First-principles data

Compound & Space group & System & Method & Volume [Å³/atom] & experiment \\
\hline
W₂ReS₄Se₂ & Cm & P = 1 GPa & rev-vdW-DF2 & 18.3 & - \\
Sr$_{2}$Cr$_{3}$As$_{2}$O$_{2}$ & No. 119 & -2% biaxial strain in the (001) plane & HSEsol & 16.4 & - \\
CuPdO$_{2}$ & No. 67 & - & r2SCAN+U & 11.6 & - \\
Pt$_{2}$CuAl & No. 139 & - & hybrid DFT (HSE06) & 13.8 & - \\
Co$_{3}$Mn$_{3}$S$_{8}$ & No. 166 & - & DFT (r2SCAN) & 16.6 & - \\
Ba$_{2}$ZnAl$_{5}$ & No. 63 & - & DFT (r2SCAN) & 25.1 & - \\
BWO (Bi$_{2}$WO$_{6}$) & No. 41 & - & hybrid DFT (HSE06) & 14.1 & Bi2WO6 (Pca21): volume = 13.53 Å³/atom (296 K, diffraction) \\
Zr3Si3N8 & R-3m & - & DFT (PBEsol) & 10.8 & - \\
SnSiC & No. 119 & - & vdW-DF2 & 18.6 & - \\
ordered GaSe$_{0.75}$S$_{0.25}$ & No. 1 & Cm order with 39% unlike pairs & r2SCAN+D3(BJ)-ATM & 24.0 & - \\
La$_{3}$AuGeS$_{7}$ & No. 173 & - & DFT (r2SCAN) & 23.4 & - \\
Ta$_{2}$NbRh & No. 123 & - & DFT (PBEsol) & 16.4 & - \\